crystal & symmetry & case & functional & remark & result & experiment \\
\hline
chalcopyrite MgSiP2 & - & +1% uniaxial strain along [110] & SevenNet-0 (machine-learned potential) & - & atomic volume 21 Å^3/atom & unstrained MgSiP2 (I-42d): volume = 20.65 Å³/atom (diffraction) \\
Mg2V3O8 & P6_3mc & - & r2SCAN+U & - & per-atom electron population of the occupied V(3d) states 2.9; barycentre of the filled part of the V 3d band referenced to the valence band edge Ev -3.68 eV; per-atom electron population of the occupied O(2p) states 5.0; barycentre of the filled part of the O 2p band referenced to the valence band edge Ev -3.80 eV & - \\
Fe7Pt6 & R-3m & (10-11) surface plane, 4.1 Å film & PBEsol+DMFT & - & maximum long-time d-shell magnetic moment in the paramagnetic phase 2.831 μ_B; largest instantaneous d-shell moment m_inst 2.976 μ_B & - \\
FeCo4Ni8 & C2/m & - & BEEF-vdW & doubtful: it includes the strain energy of another functional's geometry & formation energy per atom 0.0 eV per atom & - \\
Mn5Si3-type Zr5Si3 & P6_3/mcm & - & r2SCAN+D3 & - & a-axis lattice constant 7.960 Å; lattice constant c 5.538 Å & a = 7.885, c = 5.558 Å (Mn5Si3 type) \\
CsGdZnTe3 & Cmcm & - & r2SCAN+rVV10 and PBEsol & - & highest polar longitudinal optical phonon frequency 194 1/cm & - \\
dittmarite-type KMgPO4·H2O & - & - & r²SCAN & - & minimum hydrogen–oxygen bond distance d_min 0.98 Å; minimum phosphorus–oxygen bond distance d_min 1.52 Å; minimum magnesium–oxygen bond distance d_min 2.01 Å; minimum potassium–oxygen bond distance d_min 2.66 Å & - \\
LiCrMo2O8 & P-1 & - & r2SCAN+U shifted to the HSE06 gap & - & refractive index at 589 nm in a direction 59° from the b axis 2.10; refractive index at 589 nm in a direction 34° from the a axis 2.12; refractive index (589 nm, 23° from c) 2.15 & - \\
La2Zr2O7(110) (Fd-3m)/HfPdSn(110) (F-43m) heterostructure & - & - & r2SCAN+rVV10 with HSE06 band edges & - & valence band offset ΔEv (positive if lower in HfPdSn) -3.58 eV; conduction band offset ΔEc (positive if lower in HfPdSn) 1.38 eV & - \\
Sr3Mn2HfO9 & P-3m1 & - & r2SCAN+U & - & B/G ratio 1.51; longitudinal sound velocity 7.23 km s⁻¹; shear-wave speed cs 4.28 km s⁻¹; mean sound velocity vm 4.74 km s⁻¹; Debye temperature 620 K; amorphous limit of the lattice thermal conductivity 1.7 W/mK & - \\
MnSnCl4 & Pmn2_1 & - & r2SCAN+U+rVV10 shifted to the HSE06 gap & - & index of refraction along a at a wavelength of 589 nm 2.02; refractive index n along [010] at λ = 589 nm 2.09; refractive index along the c axis at 589 nm 2.06 & - \\
Ba2SnO4(001) (I4/mmm)/CaHCl(001) (P4/nmm) heterostructure & - & - & r2SCAN+rVV10 with HSE06 band edges & - & valence band offset ΔEv (positive if lower in CaHCl) 2.18 eV; conduction band offset ΔEc (positive if lower in CaHCl) 1.68 eV & - \\
LaAu4Ga3 & P4/mmm & - & HSE06 & - & softest optical mode frequency at q = 0 (negative if unstable) 28.54 1/cm & - \\
monoclinic NbTe2 & C2/m & -1.5% biaxial strain in the (100) plane & LAK & - & average DOS within approximately ±0.2 eV of the Fermi level 0.395 states/eV per atom & - \\
Sc8CuC4 & I4/m & - & r²SCAN & - & product of resistivity and electron mean free path along the least favourable axis 113 ×10⁻¹⁶ Ω m² & - \\
Y3Mg4Pt4 & Immm & - & r²SCAN & - & per-atom electron population of the occupied Y(4d) states 2.1; occupied Y 4d band center relative to the Fermi level -2.63 eV; per-atom electron population of the occupied Pt(5d) states 9.3; occupied Pt 5d band center relative to the Fermi level -3.42 eV & - \\
Zn2Te3O8 & C2/c & - & r²SCAN & - & static dielectric constant 17 & static permittivity = 16.2 (polycrystal, microwave measurement) \\
Ti2Cr2C3 & R-3m & - & r²SCAN & - & maximum magnetic moment on an individual atom 2.03 μ_B; saturation magnetization 0.00 T; spin polarization ratio at the Fermi energy (absolute value) 0.00 %; energetic preference for ferromagnetism over the lowest-lying alternative ordering -214 meV per magnetic atom & - \\
NiSi2(111) (Fm-3m) on top of BN(0001) (P6_3/mmc) & - & - & r2SCAN+rVV10 & - & shortest distance across the interface 3.49 Å; interfacial dipole energy 0.45 eV & - \\
RhCu2Au & P4/mmm & - & r²SCAN & - & DOS at the Fermi level (SOC included) 0.78 per eV per atom & - \\
SrCo2Al9 & P6/mmm & (21-30) surface plane, no spin & r²SCAN & - & surface energy σ 1.5 J/m² & - \\
Y5Mn2C7 & Cmmm & - & r²SCAN & - & computed E_gap 0.0 eV & - \\
CdGa4As4Se & R3m & at 300 K & r²SCAN & - & a-axis lattice thermal conductivity 14 W/mK; b-axis lattice thermal conductivity 14 W/mK; lattice part of the thermal conductivity along c 5.9 W/mK & - \\
Zn4STe3 & P3m1 & - & PBEsol & - & me* 0.12 m0 & - \\
CoGe & P6/mmm & - & r²SCAN & - & shear modulus μ 106 GPa; Young's modulus 265 GPa; Poisson's ratio (μ) 0.25; D_calc 8.11 g/cc; inverse volume compressibility 178 GPa; universal anisotropy index (5G_V/GR + KV/KR − 6) 0.08 & CoGe (Ni3Sn4 type, C2/m): density = 8.24 g/cm³ (pycnometric) \\
LiMn2O2(PO4)2 & P1 & - & r2SCAN+U & - & lithium electric field gradient (Vzz) 0.133 ×10²¹ V/m²; quadrupole asymmetry parameter for lithium 0.34; magnitude of the Li quadrupole coupling constant 0.128 MHz; maximum lithium nuclear quadrupole resonance (NQR) frequency 0.065 MHz & - \\
CaY2ZrO6 & R3 & Nb on Zr's site & HSE06 & - & charge-state transition level (+1/0) referenced to the VBM 4.32 eV; charge-state transition level (+1/0) under the CBM 1.91 eV; charge-state transition level (0/-1) referenced to the VBM 4.96 eV; charge-state transition level (0/-1) under the CBM 1.27 eV; charge-state transition level (-1/-2) referenced to the VBM 5.55 eV; charge-state transition level (-1/-2) under the CBM 0.68 eV & - \\
CuIrTaO6 & Pc & - & r2SCAN+U & - & hull distance 71 meV/atom; D_calc 8.96 g/cc; ΔHf (incl. SOC) -1.728 eV per atom & - \\
NaCaSb & Pnma & - & r2SCAN+rVV10 & - & computed E_gap 1.5 eV & - \\
MgBi2 & Cmcm & - & r2SCAN+rVV10 & - & ε1 at 633 nm -6.8; optical dielectric constant (imaginary part, 633 nm) 17 & - \\
ZrO2 & Pca21 & Si on Zr's site, in the growth that favours it most & r2SCAN with HSE06 band edges & further charges may be stable & formation energy at the VBM for charge state +3 -0.12 eV; formation energy at the VBM for charge state 0 2.84 eV; formation energy at the VBM for charge state -1 7.63 eV; formation energy at the VBM for charge state -2 12.56 eV & - \\
Zr2VMo2 & R-3m & - & PET-MAD-S 1.6 (machine-learned potential) & - & formation energy per atom 0.1 eV per atom & - \\